First-principles data

Calculations on PtBiSe [P213] with DFT-PBEsol yield a volume of 22.3 Å³/atom.
Calculations on AuO2 (gold dioxide) [P42/mnm] with DFT-r2SCAN yield a volume of 11.8 Å³/atom.
Calculations on Li7N2H [R-3m] with DFT-r2SCAN yield a volume of 10.6 Å³/atom.
Calculations on hexagonal lithium phosphide ((11-20) biaxial strain, ε = +1.5%) with DFT-PBE yield a volume of 15.1 Å³/atom. In the lab, unstrained Li3P (P63/mmc) shows a volume of 14.63 Å³/atom (167 K, diffraction).
With r²SCAN+rVV10, we obtain for LiBF4 [R-3] a volume of 10.0 Å³/atom. In experiments on LiBF4 (P3121), the volume is 12.67 Å³/atom (200 K, diffraction).
With DFT-r2SCAN, we obtain for Fe2Ga5Ge [Pnnm] a volume of 15.6 Å³/atom.
With PET-OMAD-S (machine-learned potential), we obtain for FeSi-type PtAl a volume of 14.4 Å³/atom.
Calculations on ZnGeN2 (zinc germanium nitride) [R-3m] with DFT-PBEsol yield a volume of 9.5 Å³/atom. Experiment gives ZnGeN2 (Pna21) a volume of 11.40 Å³/atom (diffraction).
Calculations on CaMoO4 [I41/amd] with DFT-PBE yield a volume of 15.4 Å³/atom. Experimentally, CaMoO4 (I41/a) has a volume of 12.98 Å³/atom (diffraction).
Calculations on zinc-blende GaAs [F-43m] with DFT-r2SCAN yield a volume of 22.9 Å³/atom. Experimentally, it has a volume of 22.59 Å³/atom (diffraction).
With DFT-r2SCAN, we obtain for CaMg2GaN3 [Imm2] a volume of 13.5 Å³/atom.
With DFT-r2SCAN, we obtain for NbNS [Pmmn] a volume of 17.9 Å³/atom.
With DFT-r2SCAN, we obtain for LiPt2P [Fm-3m] a volume of 13.3 Å³/atom.
Calculations on Ge4SSe7 [C2] with PET-OMat-S+D3(BJ) (machine-learned potential) (remark: doubtful: it relaxed to a cell whose proportions differ from the given one's by over 8%) yield a volume of 25.7 Å³/atom.
Calculations on Eu2CCl2 [P-3m1] with DFT-r2SCAN yield a volume of 25.3 Å³/atom.
With DFT-r2SCAN, we obtain for ZrTiAs2 [P63mc] a volume of 18.9 Å³/atom.
Calculations on BaAgCoF6 [I-4] with r²SCAN+U yield a volume of 13.8 Å³/atom.
Calculations on Na2SiTe4 [P-1] with DFT-r2SCAN yield a volume of 36.8 Å³/atom.
With DFT-r2SCAN, we obtain for PbAs2O6 [P-31m] a volume of 12.7 Å³/atom.
Calculations on Rb2LaIO6 [Fm-3m] with DFT-PBE yield a volume of 16.2 Å³/atom.
With DFT-r2SCAN, we obtain for Ba4Fe2Po2O11 [Cm] a volume of 16.8 Å³/atom.
With WC, we obtain for breithauptite (nickel antimonide) [P63/mmc] (P = 15 GPa) a volume of 15.5 Å³/atom. Experiment gives NiSb (P63/mmc) at ambient pressure a volume of 17.22 Å³/atom (diffraction).
With DFT-PBEsol, we obtain for TaNbN [Pca21] a volume of 13.1 Å³/atom.
With DFT-r2SCAN, we obtain for Li3ScIr2Sb2 [I-42d] a volume of 16.0 Å³/atom.